{"formula": "Fm-3m YSb (100)/P6_3mc GaN (10-10) junction", "xc": "r2SCAN+rVV10", "remark": "this method failed a lab check: work of separation", "work of separation per unit area [J/m^2]": 1.20}
{"formula": "ScGeSe3", "sg": "Cmc21", "case": "(010) surface, ending in Se over Se and Ge", "xc": "r2SCAN+rVV10", "surface energy γ [J/m^2]": 0.1}
{"formula": "FeCoSb4", "sg": "P2/m, no. 10", "xc": "r2SCAN", "total DOS at the Fermi energy calculated with SOC [per eV per atom]": 0.20}
{"formula": "Sb2OSeS", "sg": "C2/m", "xc": "HSE06+D3", "calculated minimum direct band gap [eV]": 1.44, "crystallographic density Dx [g/cm³]": 5.80, "energy relative to competing phases [meV per atom]": 3}
{"formula": "Ir5CoAl4", "sg": "P4/mmm, no. 123", "case": "(1 1 0)-oriented surface, t_film = 6.3 Å", "xc": "HSE06", "DOS within ~0.2 eV of EF [states/eV per atom]": 0.381, "degree of spin polarisation around EF [%]": -13.15, "highest spin magnetic moment among all atomic sites [Bohr magnetons]": 2.448}
{"formula": "Mo3S5Te", "case": "neutral Va_{Mo} defect (next to 5 S and 1 Te) in a sheet, supercell of 27 atoms", "xc": "HSEsol", "remark": "doubtful", "calculated largest eigenvalue gap in the neighborhood of the Fermi level [eV]": 0.409, "calculated energy separation between the highest filled and lowest empty states [eV]": 0.409, "total magnetic moment per cell [Bohr magnetons]": 2}
{"formula": "CoNiRhPt", "sg": "I-4m2", "xc": "r2SCAN", "bulk elastic modulus [GPa]": 230}
{"formula": "Na6PtF12", "sg": "P-1", "xc": "HSE06", "calculated minimum direct band gap [eV]": 2.14, "calculated band gap in the presence of spin-orbit coupling [eV]": 1.81}
{"formula": "Nb4Zn2C", "sg": "Fd-3m, no. 227", "xc": "r2SCAN", "R(450 nm) [%]": 55, "R(550 nm) [%]": 55, "R(633 nm) [%]": 59, "R(650 nm) [%]": 60}
{"formula": "V6Fe5Ru", "sg": "Immm", "xc": "r2SCAN", "ħω_p [eV]": 3.83, "rms electron group velocity at EF [×10⁵ m/s]": 2.71, "figure of merit ρ0λ [×10⁻¹⁶ Ω m²]": 9.79, "smallest principal plasma frequency [eV]": 3.38, "ħω_p (max) [eV]": 4.20, "ρλ along the most favorable axis [×10⁻¹⁶ Ω m²]": 8.22}
{"formula": "GdHCl2", "sg": "P6_3/mmc, no. 194", "xc": "r2SCAN+rVV10", "per-atom electron population of the occupied Gd(5d) states": 1.8, "per-atom electron population of the occupied Gd(4f) states": 7.1, "Gd 4f-band center vs. VBM (occupied states) [eV]": -3.29, "per-atom electron population of the occupied H(1s) states": 1.1, "H 1s-band center vs. VBM (occupied states) [eV]": -1.72, "per-atom electron population of the occupied Cl(3p) states": 5.4}
{"formula": "yttrium tantalate (YTaO4)", "sg": "P-4m2, no. 115", "measured": "YTaO4 (C2/c): optical gap 5.0 eV (single crystal, absorption edge from Tauc plots of polarized transmittance)", "xc": "HSE06@PBE", "calculated smallest direct gap [eV]": 4.754}
{"formula": "MnTe6O13", "sg": "R-3", "xc": "r2SCAN+U", "remark": "without LO-TO splitting", "maximum zone-center phonon frequency (no LO-TO splitting) [1/cm]": 786}
{"formula": "Cmcm ZrSi2(021) on Pnma Sr2Sn(001)", "xc": "r2SCAN+rVV10 with HSE06 band edges", "remark": "this method failed a lab check: a barrier's change between two metals on one substrate", "n-SBH [eV]": 0.28, "p-SBH [eV]": 0.24}
{"formula": "Pd6Cu5P", "sg": "Immm", "xc": "r2SCAN", "D(EF) [per eV per atom]": 0.28}
{"formula": "VPt3", "sg": "P6_3/mmc, no. 194", "case": "Au_{Pt} defect, 1 of 18 replaced", "xc": "r2SCAN", "a-axis lattice constant [Å]": 5.516, "length of lattice vector c [Å]": 4.505, "mean dopant-site bond length (CN = 12) [Å]": 2.786, "change in cell volume per atom [%]": 0.726}